DFT results

3C-SiC by PBEsol -> hole mass (harmonic mean over directions) 0.490 m_e, shear modulus (Hill average) 187.9 GPa, Young's modulus (Hill average) 439.1 GPa, elastic constant C11 389.6 GPa, elastic constant C12 136.7 GPa [experiment: hole mass = 0.45 m_e (3C), shear modulus = 192 GPa (zinc blende (3C, beta), quoted earlier experiment), Young's modulus = 430 GPa (β, cubic), C11 = 395 GPa (3C, single crystal), C12 = 142 GPa (β, single crystal, 298 K)]
zinc-blende InP [F-43m], at 3 GPa by LDA -> hole mass (harmonic mean over directions) 0.136 m_e [experiment: InP (F-43m) at ambient pressure: hole mass = 0.4 m_e (averaged)]
Si₂C₃ [I-4m2, No. 119], +1.2% uniaxial strain along [001] by r²SCAN -> hole mass (harmonic mean over directions) 0.536 m_e, energy relative to the unstrained cell 1.875 meV/atom, uniaxial stress, positive in tension 5.442 GPa
Zr₃Ge₃N₈ [C2, No. 5], +1% biaxial strain in the (100) plane, other dimensions held by PBEsol -> hole mass (harmonic mean over directions) 0.926 m_e, energy relative to the unstrained cell 2.195 meV/atom, mean in-plane stress, positive in tension 3.009 GPa
zinc blende ZnO by PBEsol -> hole mass (harmonic mean over directions) 0.328 m_e, shear modulus (Hill average) 39.55 GPa, Young's modulus (Hill average) 108.8 GPa, elastic constant C11 170.6 GPa, elastic constant C12 132.5 GPa [experiment: ZnO (P63mc): shear modulus = 45.6 GPa (ceramic, pore-free), Young's modulus = 124 GPa (298 K); ZnO (wurtzite, P63mc): hole mass = 0.59 m_e (single value)]
LiZnP [F-43m], at 4 GPa by r²SCAN -> hole mass (harmonic mean over directions) 0.247 m_e
ScInGaN₃ (scandium indium gallium nitride) [P3m1, No. 156] by PBE -> hole mass (harmonic mean over directions) 0.683 m_e, shear modulus (Hill average) 106.8 GPa, Young's modulus (Hill average) 270.1 GPa, elastic constant C11 364.8 GPa, elastic constant C12 123.0 GPa
alpha-CaF₂, +2% biaxial strain in the (111) plane, other dimensions held by PBE+D3 -> hole mass (harmonic mean over directions) 2.097 m_e, energy relative to the unstrained cell 5.774 meV/atom, mean in-plane stress, positive in tension 3.142 GPa
ordered Ge₀.₂₅Si₀.₇₅O₂ [P2/m, No. 10], +3% biaxial strain in the (001) plane, other dimensions held by PBEsol -> hole mass (harmonic mean over directions) 1.296 m_e, energy relative to the unstrained cell 29.64 meV/atom, mean in-plane stress, positive in tension 18.68 GPa
KAg3Br4 [Pm-3m] by PBE -> hole mass (harmonic mean over directions) 0.732 m_e, shear modulus (Hill average) 9.05 GPa, Young's modulus (Hill average) 24.58 GPa, highest zone-centre vibration of the computed cell 206.6 cm⁻¹, Poisson's ratio (Hill average) 0.359, longitudinal speed of sound in a polycrystal 2.821 km/s
delafossite AgInO2 [R-3m] by PBEsol (remark: doubtful: the gap is so narrow that the bands may be inverted) -> hole mass (harmonic mean over directions) 1.154 m_e
Si₂GeO₆ [C2, No. 5], -3% biaxial strain in the (001) plane by PBE (remark: doubtful) -> hole mass (harmonic mean over directions) 2.598 m_e